Computed values

an antifluorite Na₂Te(110)/rhombohedral KPrS₂(10-14) heterostructure was studied in r2SCAN+rVV10 with HSE06 band edges (remark: 4f levels left out), where its valence offset (film less substrate) equals 0.488 eV and its conduction offset (film less substrate) equals 0.132 eV.
WRh₃ (P6₃/mmc) was studied in DFT-r2SCAN, where its field gradient Vzz (W) equals -6.58 ×10²¹ V/m², its field gradient's asymmetry (W) equals 0.00, its field gradient Vzz (Rh) equals 2.17 ×10²¹ V/m² and its field gradient's asymmetry (Rh) equals 0.77.
PbPdNpSe₃ (P2₁/m) was studied in r2SCAN+rVV10, where its electrons per atom (filled shells, Pb 6s) equals 1.9, its band centre from the Fermi level (filled shells, Pb 6s) equals -7.79 eV, its electrons per atom (filled shells, Pb 6p) equals 1.6, its electrons per atom (filled shells, Pd 4d) equals 9.2, its band centre from the Fermi level (filled shells, Pd 4d) equals -2.48 eV and its electrons per atom (filled shells, Np 6d) equals 2.2.
Within DFT-r2SCAN, EuH2 (Pnma) is found to have a bulk modulus of 45 GPa. Measurements on it find a bulk modulus of 39.9 GPa (powder, compression in helium).